Computed values

calcium palladium antimonide (Ca₂PdSb) (P2₁/m, no. 11)
functional: r2SCAN+rVV10
ΔE_hull: 126 meV atom⁻¹
atomisation energy per atom: 3.82 eV atom⁻¹
electronic density of states at the Fermi level N(EF): 0.53 per eV per atom
bare Sommerfeld coefficient: 5.04 mJ/(mol K²)
mass per unit volume: 4.85 g/cm^3
DFT+SOC formation energy: -0.899 eV atom⁻¹

vanadium manganese phosphide (V₂Mn₁₂P₇) (P6̄, no. 174)
functional: DFT (r2SCAN)
ΔE_hull: 77 meV atom⁻¹
atomisation energy per atom: 3.95 eV atom⁻¹
electronic density of states at the Fermi level N(EF): 0.33 per eV per atom
bare Sommerfeld coefficient: 16.2 mJ/(mol K²)
mass per unit volume: 6.17 g/cm^3

Ba₂NiPt₄Sn₃ intermetallic (P4̄m2, no. 115)
functional: DFT (r2SCAN)
ΔE_hull: 106 meV atom⁻¹
atomisation energy per atom: 4.80 eV atom⁻¹
electronic density of states at the Fermi level N(EF): 0.54 per eV per atom
bare Sommerfeld coefficient: 12.7 mJ/(mol K²)
mass per unit volume: 10.5 g/cm^3
DFT+SOC formation energy: -0.645 eV atom⁻¹

Mg₃Rh₂Pt intermetallic (P3̄m1, no. 164)
functional: DFT (r2SCAN)
ΔE_hull: 0.0 meV atom⁻¹
atomisation energy per atom: 4.26 eV atom⁻¹
electronic density of states at the Fermi level N(EF): 0.38 per eV per atom
bare Sommerfeld coefficient: 5.40 mJ/(mol K²)
mass per unit volume: 8.80 g/cm^3
DFT+SOC formation energy: -0.633 eV atom⁻¹

Ti₄NbGa₃ intermetallic (I4/mmm, no. 139)
functional: DFT (r2SCAN)
ΔE_hull: 49 meV atom⁻¹
atomisation energy per atom: 4.66 eV atom⁻¹
electronic density of states at the Fermi level N(EF): 0.39 per eV per atom
bare Sommerfeld coefficient: 7.28 mJ/(mol K²)
mass per unit volume: 6.42 g/cm^3

YIrIn intermetallic (P6̄2m, no. 189)
functional: DFT (r2SCAN)
ΔE_hull: 6 meV atom⁻¹
atomisation energy per atom: 5.35 eV atom⁻¹
electronic density of states at the Fermi level N(EF): 0.61 per eV per atom
bare Sommerfeld coefficient: 4.32 mJ/(mol K²)
mass per unit volume: 10.32 g/cm^3
DFT+SOC formation energy: -0.788 eV atom⁻¹

Sr₈CuGa₂ intermetallic (C2/m, no. 12)
functional: DFT (r2SCAN)
ΔE_hull: 63 meV atom⁻¹
atomisation energy per atom: 2.31 eV atom⁻¹
electronic density of states at the Fermi level N(EF): 0.57 per eV per atom
bare Sommerfeld coefficient: 14.9 mJ/(mol K²)
mass per unit volume: 3.58 g/cm^3

TbFe2Ge2 (I4/mmm)
functional: DFT (r2SCAN)
ΔE_hull: 0.0 meV atom⁻¹
electronic density of states at the Fermi level N(EF): 0.32 per eV per atom
bare Sommerfeld coefficient: 3.80 mJ/(mol K²)
mass per unit volume: 8.26 g/cm^3
M_tot (excl. 4f): 5.28 μB per formula unit

calcium arsenide (CaAs₃) (P1̄, no. 2)
functional: DFT (r2SCAN)
ΔE_hull: 0.0 meV atom⁻¹
atomisation energy per atom: 3.35 eV atom⁻¹
electronic density of states at the Fermi level N(EF): 0.019 per eV per atom
bare Sommerfeld coefficient: 0.16 mJ/(mol K²)
mass per unit volume: 4.69 g/cm^3
expt.: density = 4.78 g/cm³ (CaP3 type, X-ray density, X-ray diffraction)

YFeAl intermetallic (Amm2, no. 38)
functional: DFT (r2SCAN)
ΔE_hull: 50 meV atom⁻¹
atomisation energy per atom: 4.40 eV atom⁻¹
electronic density of states at the Fermi level N(EF): 0.60 per eV per atom
bare Sommerfeld coefficient: 4.26 mJ/(mol K²)
mass per unit volume: 5.12 g/cm^3

hafnium molybdenum silicide (HfMoSi) (Pnma, no. 62)
functional: DFT (r2SCAN)
ΔE_hull: 0.0 meV atom⁻¹
atomisation energy per atom: 6.29 eV atom⁻¹
electronic density of states at the Fermi level N(EF): 0.38 per eV per atom
bare Sommerfeld coefficient: 2.73 mJ/(mol K²)
mass per unit volume: 10.18 g/cm^3
DFT+SOC formation energy: -0.742 eV atom⁻¹

ZrTe₂ (zirconium ditelluride) (R3̄m, no. 166)
functional: r2SCAN+rVV10
ΔE_hull: 15 meV atom⁻¹
atomisation energy per atom: 4.70 eV atom⁻¹
electronic density of states at the Fermi level N(EF): 0.19 per eV per atom
bare Sommerfeld coefficient: 1.35 mJ/(mol K²)
mass per unit volume: 5.98 g/cm^3
DFT+SOC formation energy: -1.037 eV atom⁻¹
expt.: ZrTe2 (P-3m1): cohesive energy = 4.58 eV per atom (heats of formation), density = 6.38 g/cm³, formation enthalpy = -294.1 kJ/mol (powder, 298.15 K, fluorine combustion calorimetry)

titanium cobalt germanide (TiCoGe) (Pnma, no. 62)
functional: DFT (r2SCAN)
ΔE_hull: 8 meV atom⁻¹
atomisation energy per atom: 5.00 eV atom⁻¹
electronic density of states at the Fermi level N(EF): 0.49 per eV per atom
bare Sommerfeld coefficient: 3.48 mJ/(mol K²)
mass per unit volume: 7.25 g/cm^3

MnFe intermetallic (P4/mmm, no. 123)
functional: DFT (r2SCAN)
ΔE_hull: 62 meV atom⁻¹
atomisation energy per atom: 3.89 eV atom⁻¹
electronic density of states at the Fermi level N(EF): 0.42 per eV per atom
bare Sommerfeld coefficient: 1.96 mJ/(mol K²)
mass per unit volume: 7.25 g/cm^3

Sc₃Fe₈Zn intermetallic (R3m, no. 160)
functional: DFT (r2SCAN)
ΔE_hull: 58 meV atom⁻¹
atomisation energy per atom: 4.34 eV atom⁻¹
electronic density of states at the Fermi level N(EF): 0.51 per eV per atom
bare Sommerfeld coefficient: 14.4 mJ/(mol K²)
mass per unit volume: 6.30 g/cm^3

lanthanum gold germanide (La₄AuGe₃) (Pmm2, no. 25)
functional: DFT (r2SCAN)
ΔE_hull: 66 meV atom⁻¹
atomisation energy per atom: 4.75 eV atom⁻¹
electronic density of states at the Fermi level N(EF): 0.51 per eV per atom
bare Sommerfeld coefficient: 9.68 mJ/(mol K²)
mass per unit volume: 7.32 g/cm^3
DFT+SOC formation energy: -0.914 eV atom⁻¹